| Formula | Symmetry | Theory | Vibrational entropy at 50 K [J/(mol K)] | Vibrational entropy at 100 K [J/(mol K)] | Vibrational entropy at 200 K [J/(mol K)] | Vibrational entropy at 298 K [J/(mol K)] | Vibrational entropy at 600 K [J/(mol K)] | Vibrational entropy at 1000 K [J/(mol K)] | experimental value |
|---|---|---|---|---|---|---|---|---|---|
| M'-YTaO4 | P2/c, #13 | DFT (r2SCAN) | 6.6 | 27.0 | 73.8 | 114.6 | 203.4 | 276.0 | standard entropy 115.6 J/(mol K) (M' monoclinic, powder, 298 K, cryogenic heat capacity measurements) |